Calculated properties

Crystal	Space group	Case	expt.	Theory	Remark	Result
CuRhSe2	R-3m, no. 166	-	-	r²SCAN	-	EFG V_zz (Se) 0.44 ×10²¹ V/m²; EFG asymmetry parameter η at the Se site 0.00
β-Sr2GeN2	-	-	-	r²SCAN with spin–orbit coupling	The undoped crystal's own electrons and holes change the coefficient by 10 μV/K or more up to 10²⁰ per cm³ at 300 K, up to 10²⁰ at 600 K and up to 10²⁰ at 900 K, and the second set's often at heavier doping and lower temperature too. Those values, of which some even have their sign reversed, hang on the overlap, and on giving electrons and holes the same relaxation time. r2SCAN can close a real gap. HSE06 gives these bands a gap of 0.01 eV	intrinsic electrical conductivity divided by the relaxation time at 300 K 9.1 ×10¹⁸ per Ω m s; intrinsic electrical conductivity divided by the relaxation time at 600 K 15 ×10¹⁸ per Ω m s; intrinsic electrical conductivity divided by the relaxation time at 900 K 20 ×10¹⁸ per Ω m s
Cu2SiO4	I-42d, no. 122	(001) biaxial strain, ε = +1.6%	-	PBEsol	-	magnetic moment 0.12 μ_B/atom
ScZr2Al	P4/mmm, no. 123	-	-	PBEsol	-	lowest zone-centre optic mode frequency (negative when imaginary) 167.4 1/cm; phonon resistivity ρ_ph perpendicular to c at T = 300 K 51.44 μΩ-cm; phonon-limited electrical resistivity ρ_c at 300 K 35.44 μΩ-cm; electron-phonon interaction constant lambda 0.460; electronic mean free path ℓ at 300 K 4.152 nm
PdAu2Be3	Cmcm, no. 63	-	-	r²SCAN	-	mass per unit volume 11.95 g/cc; atomisation energy per atom 4.00 eV atom⁻¹; N(E_F) 0.208 per eV per atom
TiV2Al	P4/mmm, no. 123	-	-	r²SCAN with spin–orbit coupling	-	m_L(V) with spins along the c direction -0.018 Bohr magnetons; m_orb(V) for M ∥ a -0.018 Bohr magnetons
BaSrZnP2	Cmc2_1, no. 36	at T = 600 K	-	r²SCAN+rVV10	-	lattice thermal conductivity along the a axis 1.2 W/mK; lattice thermal conductivity along the b axis 0.61 W/mK; phonon thermal conductivity parallel to c 0.78 W/mK
Ca8Pd5AuZn2	Fmm2	Fmm2 order with 33% unlike pairs	-	mBEEF	doubtful: it includes the strain energy of another functional's geometry	heat of formation -0.66 eV atom⁻¹
SrAgSCl	R-3m	-	-	r²SCAN+rVV10	-	CBM effective mass 0.44 m₀
SnZrSiGeO7	P1, no. 1	-	-	PBEsol	-	lowest zone-centre optic mode frequency (negative when imaginary) 66.04 1/cm; average high-frequency dielectric constant 4.409; zero-frequency electronic refractive index (directional average) 2.100
AgZn2AlS4	I-42m, no. 121	hydrogen interstitial	-	HSE06	-	(+/−) level relative to the valence band maximum 2.11 eV; (+/−) level's depth below the conduction band minimum 0.98 eV
PrNdCo4	Pmmm, no. 47	-	-	r²SCAN	4f moments left out	largest site-resolved magnetic moment 1.71 Bohr magnetons; saturation magnetization 0.00 T; absolute DOS spin polarization at E_F 0.00 %; energetic preference for ferromagnetism over the lowest-lying alternative ordering -54 meV per magnetic atom
VPt3	Pm-3m	-	VPt3 (I4/mmm): formation enthalpy -110 kJ/mol (direct synthesis calorimetry at 1473 K)	LDA	-	heat of formation -0.44 eV atom⁻¹
Tl2MoO4	C2, no. 5	-	-	r²SCAN	-	C11 36.9 GPa; C12 18.7 GPa; C13 14.2 GPa; C22 37.4 GPa; C23 12.2 GPa; C33 40.6 GPa
Sc2VInN	P4/mmm, no. 123	-	-	r²SCAN	-	ρ × λ (worst axis) 30.5 ×10⁻¹⁶ Ω m²
Sr9Cu2Zn4O14	C2/m, no. 12	lithium-for-zinc substitution, 4i site at (0.39, 0, 0.8), under the growth conditions most favorable for the defect	-	r²SCAN with HSE06 band edges	further charges may be stable	energy of formation for net charge +1 with the electron chemical potential at the VBM 2.00 eV; energy of formation for net charge 0 with the electron chemical potential at the VBM 1.16 eV; energy of formation for net charge -1 with the electron chemical potential at the VBM 2.04 eV